Calculated properties

compound	space group	system	method	result	experiment
Ba in 800 nm of Ga21In15N36, doped to 4e17 cm⁻³	-	-	VASP (PBE+U)	Et − Ev 0.9892 eV; log10 of the Shockley–Read–Hall lifetime -9.08 s; OCV 1.35 V	-
Ag2MgSnS4	No. 111	-	r²SCAN	mass density 4.24 g/cc; cohesive energy 3.47 eV per atom	-
nickel(II) sulfide (NiS)	No. 129	-	r2SCAN+rVV10	max. eigenvalue of the ωp tensor 5.84 eV; plasma frequency spread Δωp (max − min) 3.88 eV	-
LiCo2O4	Imma	-	r2SCAN+U	mass density 4.95 g/cc	-
antifluorite magnesium germanide	No. 225	under an applied pressure of 3 GPa	GGA-PBE	mean atomic volume 20.8 Å³/atom	-
strontiofluorite (strontium fluoride)	-	-	GGA-PBE	mass density 4.15 g/cc; cohesive energy 5.24 eV per atom	density = 4.24 g/cm³ (fluorite), cohesive energy = 5.28 eV per atom (heats of formation)
V2ReAl2Si4	No. 21	-	GGA-PBEsol	formation energy -0.48 eV per atom	-
ordered AlP0.5As0.5	No. 160	+1.5% strain applied along the [0001] axis	r2SCAN+D4	directionally averaged hole effective mass (harmonic mean) 0.308 m_0; energy difference ΔE with respect to the unstrained lattice 2.256 meV per atom; uniaxial stress (tension positive) 2.283 GPa	-
TaTiAl6	No. 65	-	PET-OMAD-S (machine-learned potential)	G_VRH 88.01 GPa; Young's modulus E in the Hill approximation 209.6 GPa; max. Γ phonon freq. (computed cell) 369.7 1/cm; energy relative to the composition-weighted average of TiAl3 and TaAl3 in their I4/mmm forms -5.199 meV per atom; Hill-averaged Poisson ratio 0.191; longitudinal wave velocity of the polycrystalline aggregate 6.654 km s⁻¹	-
NaCaTi2VSiO10	No. 4	-	r²SCAN	formation energy -3.06 eV per atom	-
matlockite-type BaFCl	P4/nmm	at 3 GPa	GGA-PBEsol	mean atomic volume 21.5 Å³/atom	BaFCl (P4/nmm) at ambient pressure: volume = 23.56 Å³/atom (diffraction)
orthorhombic germanium monosulfide	-	-	r2SCAN+rVV10	min ω_opt(Γ) 44 1/cm; highest phonon frequency 338 1/cm	-
CdSbSe2I	No. 160	-	r2SCAN, of the electrons alone, at long wavelengths	index of refraction 3.269; double refraction 1.069	-
ordered Li3Ge0.5Si0.5	No. 74	-	r²SCAN	ħω_p (minimum over directions) 1.69 eV; max. eigenvalue of the ωp tensor 4.28 eV; rms Fermi velocity 5.68 10⁵ m/s; ρλ product 27.0 10⁻¹⁶ Ω m²; ρλ along the best axis 17.4 10⁻¹⁶ Ω m²; resistivity × electron MFP, worst axis 83.1 10⁻¹⁶ Ω m²	-
LiBeCl3	No. 20	-	r2SCAN0	computed band gap Eg 8.83 eV	-
TlGaNH	No. 156	-	HSE06+D3	mass density 7.97 g/cc; signed distance to the hull of all other phases (positive above) 228 meV per atom	-